First-principles data

[DFT-r2SCAN] orthorhombic Rb3AsO4 (trirubidium arsenate) (Pnma, #62): isochoric heat capacity (50 K) = 71.2 J/(mol K), isochoric heat capacity (100 K) = 112.8 J/(mol K), isochoric heat capacity (200 K) = 147.2 J/(mol K), isochoric heat capacity (298 K) = 165.6 J/(mol K), isochoric heat capacity (600 K) = 188.0 J/(mol K), isochoric heat capacity (1000 K) = 195.2 J/(mol K)
[DFT-r2SCAN] monoclinic Ga2Al2GeO8 (C2/m, #12): isochoric heat capacity (50 K) = 16 J/(mol K), isochoric heat capacity (100 K) = 64 J/(mol K), isochoric heat capacity (200 K) = 160 J/(mol K), isochoric heat capacity (298 K) = 221 J/(mol K), isochoric heat capacity (600 K) = 290 J/(mol K), isochoric heat capacity (1000 K) = 311 J/(mol K)
[r2SCAN+U] 2H-silver iron oxide (AgFeO2): isochoric heat capacity (50 K) = 17.2 J/(mol K), isochoric heat capacity (100 K) = 37.6 J/(mol K), isochoric heat capacity (200 K) = 66.4 J/(mol K), isochoric heat capacity (298 K) = 80.8 J/(mol K), isochoric heat capacity (600 K) = 94.4 J/(mol K), isochoric heat capacity (1000 K) = 97.6 J/(mol K)
[DFT-r2SCAN] Ti2Ni2Sn (P42/mnm): isochoric heat capacity (50 K) = 25.0 J/(mol K), isochoric heat capacity (100 K) = 72.5 J/(mol K), isochoric heat capacity (200 K) = 107.0 J/(mol K), isochoric heat capacity (298 K) = 116.5 J/(mol K), isochoric heat capacity (600 K) = 122.5 J/(mol K), isochoric heat capacity (1000 K) = 124.0 J/(mol K)
[r2SCAN+U] tetragonal iron vanadium oxide (FeV2O4) (I4_1/a, #88): isochoric heat capacity (50 K) = 14.0 J/(mol K), isochoric heat capacity (100 K) = 45.5 J/(mol K), isochoric heat capacity (200 K) = 102.9 J/(mol K), isochoric heat capacity (298 K) = 133.0 J/(mol K), isochoric heat capacity (600 K) = 162.4 J/(mol K), isochoric heat capacity (1000 K) = 170.1 J/(mol K)
[DFT-r2SCAN] tetragonal sodium uranium oxide (Na4UO5) (I4/m, #87): isochoric heat capacity (50 K) = 31 J/(mol K), isochoric heat capacity (100 K) = 94 J/(mol K), isochoric heat capacity (200 K) = 175 J/(mol K), isochoric heat capacity (298 K) = 208 J/(mol K), isochoric heat capacity (600 K) = 238 J/(mol K), isochoric heat capacity (1000 K) = 245 J/(mol K) [experimental value: heat capacity 220.6 J/(mol K) (polycrystal, 298.15 K, relaxation calorimetry)]
[DFT-r2SCAN] Cu2Ga2TeSe3 (C2): isochoric heat capacity (50 K) = 70.4 J/(mol K), isochoric heat capacity (100 K) = 136.0 J/(mol K), isochoric heat capacity (200 K) = 179.2 J/(mol K), isochoric heat capacity (298 K) = 189.6 J/(mol K), isochoric heat capacity (600 K) = 196.8 J/(mol K), isochoric heat capacity (1000 K) = 198.4 J/(mol K)
[DFT-r2SCAN] rhombohedral sodium barium tantalum oxide (NaBa3TaO6) (R-3c, #167): isochoric heat capacity (50 K) = 59 J/(mol K), isochoric heat capacity (100 K) = 129 J/(mol K), isochoric heat capacity (200 K) = 202 J/(mol K), isochoric heat capacity (298 K) = 234 J/(mol K), isochoric heat capacity (600 K) = 263 J/(mol K), isochoric heat capacity (1000 K) = 270 J/(mol K)
[r2SCAN+rVV10] orthorhombic sodium barium chloride (Na4BaCl6) (Cmcm, #63): isochoric heat capacity (50 K) = 91 J/(mol K), isochoric heat capacity (100 K) = 191 J/(mol K), isochoric heat capacity (200 K) = 249 J/(mol K), isochoric heat capacity (298 K) = 263 J/(mol K), isochoric heat capacity (600 K) = 272 J/(mol K), isochoric heat capacity (1000 K) = 273 J/(mol K)
[r2SCAN+rVV10] Ba2(CN2)Cl2 (C2/m): isochoric heat capacity (50 K) = 51.1 J/(mol K), isochoric heat capacity (100 K) = 98.0 J/(mol K), isochoric heat capacity (200 K) = 130.2 J/(mol K), isochoric heat capacity (298 K) = 142.8 J/(mol K), isochoric heat capacity (600 K) = 158.9 J/(mol K), isochoric heat capacity (1000 K) = 166.6 J/(mol K)
[DFT-r2SCAN] tetragonal Mg2SeS (I-42d, #122): isochoric heat capacity (50 K) = 21.6 J/(mol K), isochoric heat capacity (100 K) = 49.2 J/(mol K), isochoric heat capacity (200 K) = 79.2 J/(mol K), isochoric heat capacity (298 K) = 89.6 J/(mol K), isochoric heat capacity (600 K) = 97.2 J/(mol K), isochoric heat capacity (1000 K) = 98.8 J/(mol K)
[r2SCAN+rVV10] trigonal HgGeS (P3m1, #156): isochoric heat capacity (50 K) = 39.0 J/(mol K), isochoric heat capacity (100 K) = 53.1 J/(mol K), isochoric heat capacity (200 K) = 66.3 J/(mol K), isochoric heat capacity (298 K) = 70.5 J/(mol K), isochoric heat capacity (600 K) = 73.8 J/(mol K), isochoric heat capacity (1000 K) = 74.4 J/(mol K)
[r2SCAN+rVV10] cubic cesium neptunium bromide (Cs2NpBr6) (Fm-3m, #225): isochoric heat capacity (50 K) = 145.8 J/(mol K), isochoric heat capacity (100 K) = 193.5 J/(mol K), isochoric heat capacity (200 K) = 215.1 J/(mol K), isochoric heat capacity (298 K) = 220.5 J/(mol K), isochoric heat capacity (600 K) = 223.2 J/(mol K), isochoric heat capacity (1000 K) = 224.1 J/(mol K)
[DFT-r2SCAN] tetragonal copper indium oxide (Cu2InO4) (I4_1/a, #88): isochoric heat capacity (50 K) = 18.2 J/(mol K), isochoric heat capacity (100 K) = 53.2 J/(mol K), isochoric heat capacity (200 K) = 106.4 J/(mol K), isochoric heat capacity (298 K) = 134.4 J/(mol K), isochoric heat capacity (600 K) = 162.4 J/(mol K), isochoric heat capacity (1000 K) = 170.1 J/(mol K)
[r2SCAN+rVV10] monoclinic titanium tin fluoride (TiSn6F16) (C2/c, #15): isochoric heat capacity (50 K) = 168 J/(mol K), isochoric heat capacity (100 K) = 308 J/(mol K), isochoric heat capacity (200 K) = 451 J/(mol K), isochoric heat capacity (298 K) = 508 J/(mol K), isochoric heat capacity (600 K) = 554 J/(mol K), isochoric heat capacity (1000 K) = 566 J/(mol K)
[DFT-r2SCAN] BaNp(PO4)2 (C2/c): isochoric heat capacity (50 K) = 43 J/(mol K), isochoric heat capacity (100 K) = 96 J/(mol K), isochoric heat capacity (200 K) = 163 J/(mol K), isochoric heat capacity (298 K) = 204 J/(mol K), isochoric heat capacity (600 K) = 262 J/(mol K), isochoric heat capacity (1000 K) = 284 J/(mol K)